{"compound": "cubic PbBr2 (lead bromide)", "space_group": "No. 225", "method": "PBEsol, harmonic", "ratio of the lowest phonon gap's upper edge to its lower (1 if there is no gap) by PBEsol": 1, "zero-point energy by PBEsol [meV per atom]": 13.6, "vibrational entropy at 298 K by PBEsol [J/(mol K)]": 162.0, "harmonic heat capacity at 298 K by PBEsol [J/(mol K)]": 73.8, "experiment": "PbBr2 (C23, Pnma): standard entropy 161.4 J/(mol K) (298 K); PbBr2 (Pnma): heat capacity 80.1 J/(mol K) (298 K)"}
{"compound": "monoclinic PbLu2Se4", "space_group": "No. 10", "method": "PBEsol, quasi-harmonic to first order, at constant pressure, with the electrons' part, if any", "heat capacity at constant pressure at 300 K by PBEsol [J/(mol K)]": 172.2}
{"compound": "antiperovskite Sc3InN", "space_group": "No. 221", "system": "element: Sc", "method": "PBEsol, harmonic, at constant volume", "harmonic heat capacity at 298 K by PBEsol [J/(mol K)]": 108.5}
{"compound": "trigonal Li2ZrN2 (lithium zirconium nitride)", "space_group": "No. 164", "method": "r²SCAN, harmonic", "vibrational entropy at 298 K by r2SCAN [J/(mol K)]": 71.0, "lowest phonon among the waves that double the cell (negative if imaginary) by r2SCAN [cm⁻¹]": 89, "highest phonon at Γ without the LO shift by r2SCAN [cm⁻¹]": 639, "mean phonon frequency by r2SCAN [cm⁻¹]": 416, "zero-point energy by r2SCAN [meV per atom]": 77.4, "most imaginary phonon (negative, or 0 if there is none) by r2SCAN [cm⁻¹]": 0}
{"compound": "CaHg2", "space_group": "P6/mmm", "method": "DFT (PBEsol)", "lowest optical phonon at the zone centre (negative if imaginary) [cm⁻¹]": 42.52, "mean linear thermal expansion coefficient at 300 K [10⁻⁶/K]": 29.94, "thermal expansion coefficient across the c axis at 300 K [10⁻⁶/K]": 11.82, "thermal expansion coefficient along the c axis at 300 K [10⁻⁶/K]": 66.19, "mean Grüneisen parameter at 300 K": 2.172, "heat capacity at constant pressure at 300 K [J/(mol K)]": 78.75}
{"compound": "tetragonal ordered Ga0.5Al0.5N", "space_group": "No. 123", "method": "DFT (PBEsol)", "lowest optical phonon at the zone centre (negative if imaginary) [cm⁻¹]": 223.4, "mean linear thermal expansion coefficient at 300 K [10⁻⁶/K]": 9.000, "thermal expansion coefficient across the c axis at 300 K [10⁻⁶/K]": 8.935, "thermal expansion coefficient along the c axis at 300 K [10⁻⁶/K]": 9.130, "mean Grüneisen parameter at 300 K": 1.958, "heat capacity at constant pressure at 300 K [J/(mol K)]": 37.24}
{"compound": "cubic MgZrF6 (magnesium hexafluorozirconate)", "space_group": "No. 225", "system": "temperature: 300", "method": "self-consistent phonons (a learned potential corrected by r²SCAN, on DFT's structure as the potential relaxed it when warm)", "vibrational entropy at 300 K by SCPH in a potential corrected to r2SCAN [J/(mol K)]": 196.8}
{"compound": "B1 calcium sulfide (CaS)", "system": "at 3 GPa", "method": "DFT (PBE)", "mean linear thermal expansion coefficient at 300 K [10⁻⁶/K]": 11.56, "mean Grüneisen parameter at 300 K": 1.403, "heat capacity at constant pressure at 300 K [J/(mol K)]": 46.40, "entropy at 298.15 K [J/(mol K)]": 54.52, "experiment": "CaS (B1, Fm-3m) at ambient pressure: standard entropy 56.5 J/(mol K) (298 K); CaS (Fm-3m) at ambient pressure: linear thermal expansion coefficient 13.4 10⁻⁶/K (295 to 723.15 K, high-temperature X-ray powder diffraction), heat capacity 47.4 J/(mol K) (single crystal, 298 K)"}